When VB2 (P6/mmm) is measured, the volume is 7.93 Å³/atom (295 K, diffraction). We ran r2SCAN on AlB2-type VB2 (P6/mmm) and found that its V/N is 8 Å^3/atom. When KZnBe3F9 (P-6c2) is measured, the volume is 12.90 Å³/atom (diffraction). When KZnBe3F9 (P-6c2) is calculated with r²SCAN+rVV10, the V/N is 13 Å^3/atom. We ran r²SCAN+rVV10 on BrF5 (Cmc21) and found that its V/N is 14 Å^3/atom. When InSb2Se (C2/m) is calculated with r²SCAN+rVV10, the V/N is 31 Å^3/atom. We ran r2SCAN on La2NF (Fd-3m) and found that its V/N is 18 Å^3/atom. When Ti2Ta5 (I4/mmm) (-1.2% (100) biaxial strain) is calculated with r2SCAN, the V/N is 18 Å^3/atom. Experiment gives unstrained InN (P63mc) a volume of 15.39 Å³/atom (diffraction). When rock salt InN (Fm-3m) (+3% axial strain in the [110] direction) is calculated with MS-B86bl, the V/N is 13 Å^3/atom. We ran r2SCAN on ScV3Ru4 (P4/mmm) and found that its V/N is 14 Å^3/atom. We ran r²SCAN+rVV10 on Pd2Se3 (R-3m) and found that its V/N is 19 Å^3/atom. When BaPd3Si5 (C2) is calculated with r2SCAN, the V/N is 19 Å^3/atom. We ran r²SCAN+rVV10 on Y6NiBi2 (P-62m) and found that its V/N is 28 Å^3/atom. We ran LDA on PbSi5 (C2/m) and found that its V/N is 23 Å^3/atom. When InAl3Sb4 (P-43m) is calculated with BLYP, the V/N is 33 Å^3/atom. When BiTi4N2S (P-6m2) is calculated with r2SCAN, the V/N is 14 Å^3/atom. When Ga2SbS4 (I4/m) is calculated with mBEEF, the V/N is 26 Å^3/atom. When C10H14N2O4 (P-1) is calculated with r²SCAN+rVV10, the V/N is 8 Å^3/atom.